Simulation summary

B2 AuZn (Pm-3m)
functional: PBEsol
lattice constant a: 3.128 Å
density: 14.23 g/cm³
mean distance to the nearest neighbour: 2.709 Å
shortest distance from Au to its first shell of neighbours: 2.709 Å
longest distance from Au to its first shell of neighbours: 2.709 Å
experiment: a = 3.12 Å (B2)

Cs2CuF6 (I4/mmm)
functional: r²SCAN
remark: the magnetic order is undecided
magnetic moment: 0.11 μB per atom

Pt2In2Pb (P63/mmc)
functional: r²SCAN
density: 12.40 g/cm³
cohesive energy: 4.27 eV/atom
states at Fermi level: 0.352 per eV per atom

NbOBr2 (C2)
functional: r2SCAN, at 0 K, by one route
spontaneous polarisation: 22.1 μC/cm²

LaPd2Bi2 (P4/nmm)
functional: r²SCAN
formation energy: -0.71 eV per atom

PbS3 (P-421m)
functional: HSE06
computed band gap: 1.14 eV

2H-YCuO2 (P63/mmc)
functional: PBEsol
density: 5.082 g/cm³
mean distance to the nearest neighbour: 1.921 Å
lattice constant a: 3.512 Å
lattice constant c: 11.29 Å
mean distance from the Cu site to its 2 nearest neighbours: 1.806 Å
experiment: a = 3.522, c = 11.42 Å (powder)

SrPdF6 (R-3m)
functional: r2SCAN+rVV10
formation energy: -2.61 eV per atom